Simulation summary

Within EAM (force field), chi-Co3W (ε_biax = -1% in the (0001) plane) is found to have an energy difference ΔE with respect to the unstrained lattice of 3.168 meV/atom and a mean in-plane stress (negative in compression) of -4.299 GPa.
double perovskite MoCrCa2O6 was studied in r²SCAN+U, where its mean Bader atomic volume of calcium equals 11.3 Å3, its mean Bader atomic volume of chromium equals 7.6 Å3, its mean Bader atomic volume of molybdenum equals 9.1 Å3 and its mean Bader atomic volume of oxygen equals 12.3 Å3.
Within r²SCAN+rVV10, Re2TeSeS2 (P-1) is found to have an E_exfol of 20.9 meV/Å², an energy of exfoliation of 69 meV/atom, an IE (monolayer) of 5.43 eV and an electron affinity of an isolated layer of 4.42 eV.
Ta2ScS6 (C2/m) was studied in r²SCAN+rVV10, where its Fermi-level density of states equals 0.36 per eV per atom.
Within r²SCAN, the (01-1) facet of AlCd8MgAg15Ge7Se32 (P1) is found to have a surface energy σ of 0.3 J/m^2.
Al3MoSc2 (R-3m) was studied in r²SCAN, where its log-log slope of magnetic moment versus volume equals 1.21 and its bulk modulus equals 112 GPa.
Mo3TiS5Te3 (P3m1) was studied in HSE06+D3(BJ), where its electronic DOS in a window of about ±0.4 eV centered on the Fermi energy equals 0.179 states/eV per atom.
Cs2GeS4 (C2/m) was studied in r²SCAN+rVV10, where its Cs 5p orbital occupancy per atom equals 6.0, its normalized first moment of the occupied Cs 5p projected density of states about the VBM equals -7.60 eV, its Ge 4s orbital occupancy per atom equals 1.2, its normalized first moment of the occupied Ge 4s projected density of states about the VBM equals -9.79 eV, its Ge 4p orbital occupancy per atom equals 2.2 and its S 3p orbital occupancy per atom equals 4.7.
The (110) facet of Nb2Bi2BaO9 (I4/mmm) (a half-occupied layer of O termination above BaBi2Nb2O3, from the bulk band edges) was studied in r²SCAN, where its surface EA equals 4.5 eV.
In the lab, EuTiO3 (Pm-3m) shows a bulk modulus of 180.9 GPa (cubic perovskite, powder, 300 K, high-pressure x-ray diffraction). Within r²SCAN, EuTiO3 (Pm-3m) is found to have a bulk modulus of 196 GPa.
Sr6S5 (C2/m) was studied in DFT-LDA (remark: doubtful: it includes the strain energy of another functional's geometry), where its formation energy equals -2.0 eV atom⁻¹.
Within r²SCAN, Mn5MoV6 (Immm) is found to have an average Bader charge of V of 0.62 e, an average Bader charge of Mo of -0.83 e and an average Bader charge of Mn of -0.57 e.
Holes in NaCuZrS3 (Cmcm) was studied in HSE06 with spin–orbit coupling, where its Seebeck coefficient S at room temperature and doping concentration 1e+18 cm⁻³ equals 532 μV/K, its Seebeck coefficient S at room temperature and doping concentration 1e+19 cm⁻³ equals 335 μV/K, its Seebeck coefficient S at room temperature and doping concentration 1e+20 cm⁻³ equals 144 μV/K and its Seebeck coefficient S at room temperature and doping concentration 1e+21 cm⁻³ equals 45 μV/K.
amorphous 85.2Al2O3–14.8SiO2 (mol%) was studied in r²SCAN+rVV10 (remark: a learned potential made the glass), where its density equals 3.189 g/cm^3, its Young's modulus of elasticity equals 163.753 GPa, its ⟨CN_cation⟩ equals 4.617, its mean bond length ⟨d⟩ equals 1.805 Å and its formation energy equals -3.201 eV atom⁻¹.
NbPt3 (Pmmn) (at 300 K) was studied in r²SCAN (remark: metallic, and in good metals electrons carry most of the heat; the lattice part leaves out scattering by electrons, so may be too high), where its lattice thermal conductivity equals 4.8 W/m-K, its κ_lat without phonon-isotope scattering equals 4.8 W/m-K, its phonon thermal conductivity κph in grains of size 100 nm equals 3.6 W/m-K, its phonon thermal diffusivity equals 1.9 mm²/s, its heat capacity at constant volume (Cv) equals 2.55 MJ/(m³ K) and its mode-heat-capacity-weighted average anharmonic linewidth as a percentage of frequency equals 1.1.
Within r²SCAN+rVV10, In7As5S3 (P3m1) is found to have a total magnetic moment per atom of 0.0 μ_B/atom.
Ti3LiS6 (P-3m1) was studied in r²SCAN+rVV10, where its mean Bader atomic volume of lithium equals 3.4 Å3, its mean Bader atomic volume of titanium equals 8.8 Å3 and its mean Bader atomic volume of sulfur equals 24.7 Å3.
Within HSE, Mn3Zn2O8 (P63mc) is found to have an optical permittivity ε_opt of 5.74, a refractive index of 2.40, a refractive index anisotropy (Δn) of 0.503, a reflectance in the transparent region below the gap of 0.169 and an αe of 19.4 Å³ per formula unit.
CrScZnO4 (Imma) was studied in r²SCAN+U, where its electron effective mass along a equals 0.94 m_e, its electron effective mass along [010] equals 1.2 m_e and its electron effective mass along c equals 2.0 m_e.
The (011) facet of ordered Zr1.5Ti0.5Bi (Immm) (a half-occupied layer of Ti termination above Bi) was studied in r²SCAN, where its WF equals 3.9 eV.
Within r²SCAN, GaAuLa4N (Cmcm) is found to have a (ρλ)_max (worst transport axis) of 107 ×10⁻¹⁶ Ω m².
ZnF3 (R-3c) was studied in r²SCAN, where its wavelength at the reflectance minimum equals 560 nm and its reflectance at the dip minimum equals 41 %.
Within r²SCAN, Dy4B6O15 (C2/c) (remark: 4f levels left out) is found to have a dE_g/dP of 1.8 meV/GPa, a calculated band gap volume deformation potential of -0.31 eV, a calculated volume deformation potential of the minimum direct band gap of -0.16 eV and a bulk modulus of 171 GPa.
Cu2Ta3 (I4/mmm) was studied in r²SCAN, where its lowest ω_opt(Γ) (< 0 if imaginary) equals 98.03 cm⁻¹.
Within r²SCAN, BaMg2AgAu (I4mm) is found to have an ε1 at 633 nm of -12 and an ε″(633 nm) of 11.
Zn4Be3Si3O13 (P-43n) (temperature: 300) was studied in r²SCAN, where its lattice thermal conductivity along the c axis at room temperature (BTE, r2SCAN) equals 18.77 W/m-K and its κ_lat/α_linear (r2SCAN, 300 K) equals 4.91 MW/m.
Mobile holes (h⁺) in triclinic WO3 was studied in r²SCAN with spin–orbit coupling, where its Seebeck coefficient S at room temperature and doping concentration 1e+18 cm⁻³ equals 727 μV/K, its Seebeck coefficient S at room temperature and doping concentration 1e+19 cm⁻³ equals 529 μV/K, its Seebeck coefficient S at room temperature and doping concentration 1e+20 cm⁻³ equals 332 μV/K and its Seebeck coefficient S at room temperature and doping concentration 1e+21 cm⁻³ equals 148 μV/K.
Pd(111) on a ZnO(11−20) (wurtzite type) substrate was studied in r²SCAN+rVV10 (remark: this method failed a lab check: a work of adhesion's change between two substrates), where its work of interfacial separation per unit area equals 1.54 J/m^2, its work of adhesion (lesser of the work of separation and twice the metal surface energy) equals 1.54 J/m^2 and its equilibrium contact angle equals 101 deg.
Experiment gives AlAgS2 (I-42d) a band gap of 3.13 eV (single crystal, room-temperature gap). chalcopyrite AlAgS2 (geometry optimized with r2SCAN) was studied in CAM-B3LYP, where its calculated bandgap energy equals 6.0 eV.
SnNiLa2O6 (R-3) was studied in HSE, where its max abs(m) in Ni atomic spheres equals 1.72 μB.
Co2Ni3Cu2Al7 (Amm2) was studied in MACE-MPA-0 (machine-learned potential), where its volume per atom equals 12 Å³/atom.
Mg2GeO4 (P-3m1) was studied in AM05, where its electron band mass equals 0.37 m_e.